hybrid DFT (HSE06) gives cubic Ba4Bi3LiO12 [Im-3m] a lattice constant a of 8.482 Å, a density of 7.485 g/cm³, a mean distance to the nearest neighbour of 2.248 Å, a shortest distance from Ba to its first shell of neighbours of 2.999 Å and a longest distance from Ba to its first shell of neighbours of 3.001 Å.
DFT (r2SCAN) gives Sr substituting for Y in rock-salt YN [Fm-3m] (6.25% Sr) a lattice constant a of 4.919 Å, a mean distance from the doped site to its 6 nearest neighbours of 2.568 Å and a change in volume per atom of 1.421 %.
DFT (r2SCAN) gives a cobalt atom occupying a manganese lattice site in tetragonal Cu2InMnSe4 [I-42m] (1 out of 4) a lattice constant a of 5.711 Å, a lattice constant c of 11.36 Å, a mean distance from the doped site to its 4 nearest neighbours of 2.393 Å and a change in volume per atom of -1.009 %.
DFT (r2SCAN) gives an iron atom occupying a calcium lattice site in rhombohedral CaNbO3 [R3c] (1 out of 6) a lattice constant a of 5.579 Å, a lattice constant c of 13.55 Å and a change in volume per atom of -1.923 %.
revTPSS predicts that bcc chromium has a lattice constant a of 2.846 Å. Experimentally, it has a = 2.88 Å.
revPBE+D3 predicts that orthorhombic EuGeS4Zn [Fddd] has a lattice constant a of 12.046 Å, a lattice constant b of 20.022 Å and a lattice constant c of 19.984 Å. Experimentally, EuGeS4Zn (Fddd) has a = 12.234, b = 20.398, c = 20.682 Å (296 K, diffraction, on the paper's own axes).
DFT (r2SCAN) predicts that a rhenium atom occupying an indium lattice site in TiAl3-type InPd3 [I4/mmm] (1 out of 8) has a lattice constant a of 4.056 Å, a lattice constant c of 7.679 Å, a mean distance from the doped site to its 12 nearest neighbours of 2.750 Å and a change in volume per atom of -1.139 %.
DFT (r2SCAN) predicts that tetragonal Cu2IrMo4Rh [P4/mmm] has a lattice constant a of 3.716 Å, a lattice constant c of 8.186 Å, a density of 11.84 g/cm³, a mean distance to the nearest neighbour of 2.627 Å, a shortest distance from Rh to its first shell of neighbours of 2.627 Å and a longest distance from Rh to its first shell of neighbours of 2.763 Å.
r2SCAN+D4 predicts that monoclinic AgIn3K2Se6 [C2/c] has a lattice constant a of 11.714 Å, a lattice constant b of 11.704 Å, a lattice constant c of 21.333 Å and a cell angle β of 98.13 degrees.
vdW-DF3-opt2 gives Ba2B10O17 [P-1] a lattice constant a of 6.720 Å, a lattice constant b of 9.818 Å, a lattice constant c of 9.982 Å, a cell angle α of 77.19 degrees, a cell angle β of 83.36 degrees and a cell angle γ of 73.68 degrees.
DFT (r2SCAN) predicts that orthorhombic IrRu2W [Ama2] has a lattice constant a of 4.354 Å, a lattice constant b of 9.502 Å, a lattice constant c of 5.473 Å, a density of 16.96 g/cm³ and a mean distance to the nearest neighbour of 2.686 Å.
DFT (r2SCAN) predicts that rhombohedral AsGaIn4Sb4 [R3m] has a lattice constant a of 4.516 Å, a lattice constant c of 55.37 Å, a density of 5.557 g/cm³, a mean distance to the nearest neighbour of 2.726 Å, a shortest distance from As to its first shell of neighbours of 2.648 Å and a longest distance from As to its first shell of neighbours of 2.724 Å.
DFT (r2SCAN) predicts that tetragonal HfSe6Sr2Ti [P4mm] (0.5 GPa) has a lattice constant a of 5.094 Å, a lattice constant c of 10.27 Å, a density of 5.455 g/cm³, a mean distance to the nearest neighbour of 2.666 Å, a shortest distance from Hf to its first shell of neighbours of 2.494 Å and a longest distance from Hf to its first shell of neighbours of 2.755 Å.
r2SCAN+D3(BJ) predicts that monoclinic PtS4Se2Ta2 [C2/m] (6 GPa) has a lattice constant a of 11.38 Å, a lattice constant b of 3.244 Å, a lattice constant c of 9.639 Å, a density of 8.527 g/cm³, a mean distance to the nearest neighbour of 2.403 Å and a shortest distance from Ta to its first shell of neighbours of 2.453 Å.
hybrid DFT (HSE06) predicts that orthorhombic nickel niobate [Cmmm] (remark: not the ground state) has a lattice constant a of 6.567 Å, a lattice constant b of 6.682 Å, a lattice constant c of 9.244 Å, a density of 5.575 g/cm³ and a mean distance to the nearest neighbour of 1.937 Å.
DFT (r2SCAN) gives a lead atom occupying a gallium lattice site in tetragonal GaGeMn [P4/nmm] (1 out of 8) a lattice constant a of 4.099 Å, a lattice constant c of 5.951 Å, a mean distance from the doped site to its 9 nearest neighbours of 2.893 Å and a change in volume per atom of 4.106 %.